DFT results

MACE-MPA-0 (machine-learned potential) predicts that B20 rhodium germanide has an E_form of -0.53 eV per atom. In experiments on RhGe (Pnma), the formation enthalpy is -110 kJ/mol (by direct synthesis calorimetry).